First-principles data

## VTiN2 [C2/m], +0.75% strain applied along the [001] axis
r²SCAN results
lattice constant a: 9.715 angstrom
b lattice parameter: 2.943 angstrom
c-axis lattice parameter: 5.230 angstrom
density: 5.731 g/cm³
mean nearest-neighbour distance: 2.026 angstrom
d_min(Ti–first shell): 2.022 angstrom

## CrLi2Br4 [C2/m], (010) biaxial strain, ε = +1.6%
HSE06 results
lattice constant a: 8.076 angstrom
b lattice parameter: 10.61 angstrom
c-axis lattice parameter: 4.033 angstrom
density: 3.712 g/cm³
mean nearest-neighbour distance: 2.587 angstrom
d_min(Li–first shell): 2.661 angstrom

## AuCu3S2 [R32]
r²SCAN results
lattice constant a: 6.932 angstrom
c-axis lattice parameter: 8.162 angstrom
density: 6.626 g/cm³
mean nearest-neighbour distance: 2.187 angstrom
d_min(S–first shell): 2.162 angstrom
largest S–ligand distance in the first coordination shell: 2.309 angstrom

## NiCoCaGe2 [I-4m2]
PBEsol results
lattice constant a: 3.963 angstrom
c-axis lattice parameter: 10.12 angstrom
density: 6.331 g/cm³
mean nearest-neighbour distance: 2.479 angstrom
d_min(Ca–first shell): 3.095 angstrom
largest Ca–ligand distance in the first coordination shell: 3.213 angstrom

## O [I4/mmm]
r²SCAN+D3(BJ) results
lattice constant a: 2.348 angstrom
c-axis lattice parameter: 7.492 angstrom
density: 2.572 g/cm³
lab value: O2 (solid): density = 1.366 g/cm³ (50 K)

## wurtz-stannite CdCu2SiS4
revPBE+D3 results
lattice constant a: 7.525 angstrom
b lattice parameter: 6.343 angstrom
c-axis lattice parameter: 6.199 angstrom
lab value: a = 7.609, b = 6.481, c = 6.249 Å (single crystal, 296 K, single-crystal XRD, on the paper's own axes)

## SnGe2C4Si [I-4]
HSE06 results
lattice constant a: 4.622 angstrom
c-axis lattice parameter: 9.222 angstrom
density: 5.733 g/cm³
mean nearest-neighbour distance: 1.954 angstrom

## GeBr2 [P-3m1]
rev-vdW-DF2 results
lattice constant a: 4.013 angstrom
c-axis lattice parameter: 6.313 angstrom
density: 4.383 g/cm³
mean nearest-neighbour distance: 2.832 angstrom

## Mo3Ni2O8 [P63mc]
r²SCAN+rVV10 results
lattice constant a: 5.715 angstrom
c-axis lattice parameter: 9.849 angstrom
lab value: a = 5.747, c = 9.863 Å (15 K, neutron powder diffraction)

## Ga2SnO4 [Ama2]
HSE06 results
lattice constant a: 8.499 angstrom
b lattice parameter: 9.628 angstrom
c-axis lattice parameter: 5.183 angstrom

## pyrite-type PtSb2 [Pa-3]
r²SCAN0 results
lattice constant a: 6.440 angstrom
lab value: a = 6.44 Å (pyrite type)

## ordered Sn0.3125Ge0.4375Si0.25 [P3m1]
r²SCAN results
lattice constant a: 4.160 angstrom
c-axis lattice parameter: 27.44 angstrom

## ordered Mg0.75Zn0.25O [R3m]
r²SCAN results
lattice constant a: 2.968 angstrom
c-axis lattice parameter: 59.49 angstrom

## AlRh2Ta [P4/mmm]
r²SCAN results
lattice constant a: 2.887 angstrom
c-axis lattice parameter: 6.911 angstrom
density: 11.93 g/cm³
mean nearest-neighbour distance: 2.624 angstrom
average nearest-neighbor distance around Rh (CN = 13): 2.776 angstrom

## AlY3C3 [Pmma], point defect Sn_Al, 1/4 substitution
r²SCAN results
lattice constant a: 7.088 angstrom
b lattice parameter: 3.581 angstrom
c-axis lattice parameter: 10.00 angstrom
d_avg (doped site to nearest atom): 2.230 angstrom
relative change in volume per atom: 0.804 %

## ZnSrO2 [R-3m], (10-10) biaxial strain, ε = -1%
r²SCAN results
lattice constant a: 3.834 angstrom
c-axis lattice parameter: 17.70 angstrom
density: 4.134 g/cm³
mean nearest-neighbour distance: 1.930 angstrom
d_min(Sr–first shell): 2.509 angstrom
largest Sr–ligand distance in the first coordination shell: 2.524 angstrom